{"formula": "grossite monocalcium dialuminate", "measured": "Poisson's ratio 0.25 (monoclinic), density 2.91 g/cm³ (monoclinic), bulk modulus 123 GPa (single crystal, high-pressure synchrotron single-crystal X-ray diffraction)", "xc": "r2SCAN", "shear modulus of elasticity [GPa]": 48.8, "E-modulus [GPa]": 129, "lateral contraction ratio ν": 0.33, "ρ [g/cc]": 2.90, "bulk modulus B [GPa]": 123, "universal anisotropic index": 0.86}
{"formula": "Pd3Au2In2", "sg": "C2/m, no. 12", "xc": "PET-OMat-S (machine-learned potential)", "volume [Å³/atom]": 18}
{"formula": "MoRu2Ni", "sg": "P-6m2, no. 187", "xc": "r2SCAN", "ρλ figure of merit for basal-plane transport [10⁻¹⁶ Ω m²]": 5.486, "ρ_0λ along c [10⁻¹⁶ Ω m²]": 6.635}
{"formula": "Mg5Rh2", "sg": "P63/mmc, no. 194", "xc": "r2SCAN", "bare plasma frequency ω_pl [eV]": 3.80, "RMS Fermi velocity [×10⁵ m/s]": 5.47, "product of resistivity and mean free path [×10⁻¹⁶ Ω m²]": 20.7, "minimum plasma frequency [eV]": 3.09, "maximum Drude plasma frequency [eV]": 4.93, "resistivity scaling figure of merit ρλ for the best axis [×10⁻¹⁶ Ω m²]": 13.7}
{"formula": "ordered Sn0.8Ge0.2Te0.8Se0.2", "sg": "R3m, no. 160", "xc": "r2SCAN+rVV10", "minimum Sn–Se interatomic distance [angstrom]": 2.88, "minimum Ge–Te interatomic distance [angstrom]": 2.90, "minimum Sn–Te interatomic distance [angstrom]": 3.03}
{"formula": "wurtzite-kesterite CZSiS", "case": "(001) biaxial strain, ε = -3%", "measured": "unstrained Cu2ZnSiS4 (orthorhombic, wurtzite-derived, Pmn21): band gap 3.04 eV", "xc": "HSE06", "calculated band-gap energy [eV]": 3.1}
{"formula": "Hf2Cr3Mn", "sg": "C2/m, no. 12", "xc": "r2SCAN", "formation energy from the elements [eV atom⁻¹]": 0.0}
{"formula": "RbAgF3", "sg": "I4/mcm, no. 140", "xc": "r2SCAN+SOC", "remark": "The undoped crystal's own electrons and holes change the coefficient by 10 μV/K or more up to 10²¹ per cm³ at 300 K, up to 10²¹ at 600 K and up to 10²¹ at 900 K, and the second set's often at heavier doping and lower temperature too. Those values, of which some even have their sign reversed, hang on the overlap, and on giving electrons and holes the same relaxation time. r2SCAN can close a real gap. HSE06 gives these bands no gap", "intrinsic Seebeck coefficient at 300 K with DOS scattering [μV/K]": 12, "intrinsic Seebeck coefficient at 600 K with DOS scattering [μV/K]": 24, "intrinsic Seebeck coefficient at 900 K with DOS scattering [μV/K]": 25}
{"formula": "Dy3CuGeSe7", "sg": "P63, no. 173", "case": "Mg_{Dy}", "xc": "r2SCAN with HSE06 band edges", "remark": "further charges may be stable", "non-4f unpaired-electron count for net charge 0": 1, "non-4f unpaired-electron count for net charge -1": 0.00}
{"formula": "W2MnRh9", "sg": "P4/mmm, no. 123", "xc": "r2SCAN", "D(E_F) [per eV per atom]": 0.55}
{"formula": "ordered AgTe0.5Se0.5", "sg": "Cm, no. 8", "case": "holes", "xc": "HSE06+SOC", "Seebeck coefficient α for a doping density of 1e+18/cm³ at 600 K [μV/K]": -20, "Seebeck coefficient α for a doping density of 1e+19/cm³ at 600 K [μV/K]": -20, "Seebeck coefficient α for a doping density of 1e+20/cm³ at 600 K [μV/K]": -19, "Seebeck coefficient α for a doping density of 1e+21/cm³ at 600 K [μV/K]": 17}
{"formula": "Ca8PtIn2", "sg": "C2/m, no. 12", "xc": "r2SCAN", "volume [Å³/atom]": 32}
{"formula": "AgScP2O7", "sg": "P21/c, no. 14", "case": "at 300 kelvin", "xc": "r2SCAN", "phonon thermal conductivity [W m⁻¹ K⁻¹]": 1.0, "monoisotopic lattice thermal conductivity [W m⁻¹ K⁻¹]": 1.0, "lattice thermal conductivity at a crystallite size of 100 nm [W m⁻¹ K⁻¹]": 1.0, "thermal diffusivity due to phonons [mm²/s]": 0.48, "volumetric heat capacity at constant volume [MJ/(m³ K)]": 2.17}
{"formula": "Zn2InSbO6", "sg": "R3", "case": "at 300 K", "xc": "r2SCAN", "phonon thermal conductivity [W m⁻¹ K⁻¹]": 5.3, "monoisotopic lattice thermal conductivity [W m⁻¹ K⁻¹]": 5.3, "lattice thermal conductivity at a crystallite size of 100 nm [W m⁻¹ K⁻¹]": 3.5, "thermal diffusivity due to phonons [mm²/s]": 1.9, "volumetric heat capacity at constant volume [MJ/(m³ K)]": 2.85, "heat-capacity-weighted phonon–phonon linewidth in per cent of frequency": 2.6}
{"formula": "Lu6CuIn5O18", "sg": "Cm, no. 8", "xc": "r2SCANh", "calculated direct gap E_g^dir [eV]": 1.85, "ρ [g/cc]": 8.32, "energy relative to competing phases [meV atom⁻¹]": 52}
{"formula": "Sr2ZnMoO6", "sg": "I4/m", "xc": "PBEsol", "calculated minimum vertical band gap [eV]": 2.441}